First-principles data

Q: What does r²SCAN+rVV10 give for Ba2Cd2Sb3 in C2/m?
A: The calculated bandgap is 0.24 eV.

Task: estimate the DFT-PBEsol result for cubic perovskite potassium zinc fluoride.
Answer: calculated bandgap 3.62 eV

Q: What does DFT-r2SCAN give for monoclinic Rb2K2ZnCdPbSn in Cm (1 + 1 superlattice)?
A: The calculated bandgap is 0.33 eV.

Task: estimate the DFT-HSE06 result for orthorhombic TaW4Ru in Cmm2.
Answer: calculated bandgap 0.00 eV

Q: What does DFT-r2SCAN give for tetragonal Co2PdSi2 in P4/mbm?
A: The calculated bandgap is 0.00 eV.

Task: estimate the DFT-HSE06 result for Ba2CaP2 in P21/c.
Answer: calculated bandgap 2.18 eV

Q: What does DFT-HSE06 give for hexagonal lanthanum phosphide in P63/mmc?
A: The calculated bandgap is 0.00 eV.

Q: What does DFT-HSE06 give for cubic MgHfIrAl in F-43m?
A: The calculated bandgap is 1.53 eV.

Task: estimate the DFT-HSE06 result for hexagonal NpZn3P3 in P63/mmc.
Answer: calculated bandgap 0.00 eV

Q: What does DFT-HSE06 give for monoclinic HfMoZr4N6 in Pm (+2.4% uniaxial strain along [001])?
A: The calculated bandgap is 0.00 eV.

Q: What does r²SCAN+rVV10 give for Rb3KNa2Br6 in C2/m?
A: The calculated bandgap is 4.76 eV.

Task: estimate the DFT-HSE06 result for cubic AuTi2S4 in Fd-3m.
Answer: calculated bandgap 0.00 eV

Task: estimate the DFT-HSE06 result for chalcopyrite-type zinc germanium phosphide.
Answer: calculated bandgap 1.89 eV
In the lab, ZnGeP2 (I-42d) shows a band gap of 2.0 eV (single crystal, absorption edge and electroreflectance).

Task: estimate the DD-r²SCANH result for orthorhombic calcium scandate in Pnma.
Answer: calculated bandgap 6.23 eV

Task: estimate the r²SCAN+rVV10 result for monoclinic PbBiBS4 in P21.
Answer: calculated bandgap 2.17 eV

Task: estimate the DFT-HSE06 result for monoclinic CoFeSe4 in P2/m.
Answer: calculated bandgap 0.00 eV